DFT results

crystal  space group  system  theory  remark  result  expt.
O₅Se₂  P2₁/c  -  r2SCAN+rVV10  -  electron density-of-states effective mass 3.6 m_e; effective density of states in the conduction band at 300 K 1.7e+20 cm⁻³; CB1–CB2 separation 0.00 eV; hole effective mass mh* 2.7 m_e; m*_DOS,h 3.7 m_e; effective density of states for holes at T = 300 K 1.8e+20 cm⁻³  -
Ge₅Sn  P6₃mc  -  WC  doubtful: it includes the strain energy of another functional's geometry  formation energy per atom 0.1 eV per atom  -
Be₂S₅Zn₃  R3m  -  TM  -  calculated band gap 2.8 eV  -
cubic Ir(111)/cubic K₂Pt(111) interface  -  -  r2SCAN+rVV10 with HSE06 band edges  this method failed a lab check: a barrier's change between two metals on one substrate  n-type Schottky barrier height 0.247 eV; p-type Schottky barrier height 1.58 eV  -
ScInS3  Cmc21  Mg on In's site  r2SCAN+rVV10 with HSE06 band edges  -  luminescence band width at 300 K for capture of an electron by the defect with charge 0 0.40 eV  -
CuSeO₃·2H₂O  P2₁2₁2₁  -  r²SCAN  -  hole mass parallel to the c-axis 5.8 m_e; hole mass along the a-axis 35 m_e; mh* (∥ b) 45 m_e  -
bixbyite Lu₂O₃ (110)  -  outermost layer Lu₄O₆, subsurface O, from the bulk band edges  r²SCAN  -  surface ionization potential (IP) 5.0 eV  -
antiferroelectric NaCN  Pmmn  -  r²SCAN  -  zz component of the Na electric-field-gradient tensor in its principal axis system 0.58 ×10²¹ V/m²; η of the EFG at Na 0.75; magnitude of the Na quadrupole coupling constant 1.45 MHz; highest nuclear quadrupole resonance frequency of sodium 0.789 MHz; zz component of the C electric-field-gradient tensor in its principal axis system -8.09 ×10²¹ V/m²; η of the EFG at C 0.02  -
hexagonal NbSi₂  -  -  r²SCAN  -  rms Fermi velocity 4.46 10⁵ m/s; Drude plasma frequency for E ∥ a 3.11 eV; b-axis plasma frequency 3.11 eV; c-axis plasma frequency 4.02 eV  -
ε-Ag₂O₁₁V₄  -  molybdenum atom occupying a vanadium lattice site (Mo_V), 4i position, fractional coordinates 0.15, 0, 0.15  r2SCAN with HSE06 band edges  further charges may be stable  transition level ε(+1/0) measured from the VBM 1.87 eV; transition level ε(+1/0) measured down from the CBM 0.03 eV  -
Ba₂FeMnO₁₂Sr₂TaW (101)  P4̄  -  r²SCAN  -  surface energy γ 1.1 J m⁻²  -
AgF₄Sr  I4₁/a  -  r²SCAN  -  first-order pressure coefficient of the electronic gap -5.1 meV/GPa; calculated band-gap deformation potential dE_g/d ln V 0.20 eV; calculated volume deformation potential of the minimum direct band gap -0.35 eV; logarithmic volume derivative of the magnetic moment -0.08; B 39.8 GPa  -
NiAlCrO4  P41  -  r2SCAN+U  -  zz component of the Ni electric-field-gradient tensor in its principal axis system 5.66 ×10²¹ V/m²; η of the EFG at Ni 0.35; magnitude of the Ni quadrupole coupling constant 22.2 MHz; highest nuclear quadrupole resonance frequency of nickel 11.3 MHz; zz component of the Al electric-field-gradient tensor in its principal axis system -0.66 ×10²¹ V/m²; η of the EFG at Al 0.78  -
IrNbP  Pnma  -  r²SCAN  -  magnetic moment 0.0 μB per atom  -
Cs₂NaP₂Sc  Ibam  600 K  r2SCAN+rVV10  -  3rd-order/2nd-order force ratio in percent for thermal displacements with classical statistics 30; 100 × τ_4ph⁻¹/τ_total⁻¹ for heat-carrying modes 20; coherences' conductivity κC as a percentage of total lattice thermal conductivity 16  -
CuMn₂O₄  Imma  -  r2SCAN+U  -  electron mass parallel to the c-axis 0.39 m_e; electron effective mass along a 0.43 m_e; electron effective mass me* along the b direction 0.80 m_e  -
Li3H3N2  Pm  O substituting for N (4-fold site), 1 in 8  MACE-MPA-0 (machine-learned potential)  -  substitution energy -1.1 eV  -
MgRh₄Sb₂Y  R3̄m  -  r²SCAN  -  plasma frequency ωp 4.08 eV; rms Fermi velocity ⟨v_F²⟩^(1/2) 4.55 ×10⁵ m/s; ρ0 × λ 15.8 ×10⁻¹⁶ Ω m²; ħω_p,min 3.67 eV; maximum plasma energy ħω_p 4.27 eV; product of bulk resistivity and mean free path (ρ0λ) along the optimal axis 15.4 ×10⁻¹⁶ Ω m²  -
ZnV3O7  Pnma  -  r2SCAN+U  -  pitch length of the magnetic spiral 23 Å; deviation from collinearity of the nearest mutually rotated spins in the spin spiral 27 °; turn angle per unit length of the magnetic spiral 156 ° per nm  -
normal spinel Mg₂O₄Sn  -  bands: hse06, direction: fastest, kelvin: 300, field: 100, length: 50  ensemble Monte Carlo (on r2SCAN's valleys corrected by HSE06)  -  peak drift velocity vp of electrons 2.34 10⁷ cm/s; field strength at which the electron drift velocity rises to 90% of its maximum 410 kV/cm; v_drift (electrons, F = 100 kV/cm) 1.18 10⁷ cm/s; average electron energy at 100 kV/cm 0.057 eV; mean electron velocity over the first 50 nm of travel (E = 100 kV/cm) 1.11 10⁷ cm/s; electron mobility parallel to the electric field (Monte Carlo) 240 cm²/Vs  -
AlNi₈Zr₃  R3m  -  r²SCAN  -  calculated band gap 0.0 eV  -
CaBe2Ge2-type Ir₂Si₂Y  -  -  r²SCAN  -  cell volume per atom 17 Å^3/atom  volume 16.12 Å³/atom (293 K, diffraction)
rhombohedral RbTmS₂(0001) on chalcopyrite CaGeN₂(110)  -  -  r2SCAN+rVV10 with HSE06 band edges  4f levels left out  hole barrier from the film into the substrate -1.27 eV; electron barrier from the substrate into the film -2.10 eV  -
ordered Al₀.₅In₀.₅As  P4̄m2  -  r²SCAN  a coarse k-mesh leaves it low  clamped-ion permittivity 9.5  -